Simulation summary

Compound; Space group; Method; E_form [eV per atom]; measured
PdSn2; I41/acd; RPBE; -0.3; formation enthalpy -150 kJ/mol (at 300 K, by direct drop calorimetry)
CrVO4-type iron phosphate; -; r2SCAN+U; -2.2; FePO4 (phase not stated): formation enthalpy -299.6 kcal/mol (298 K)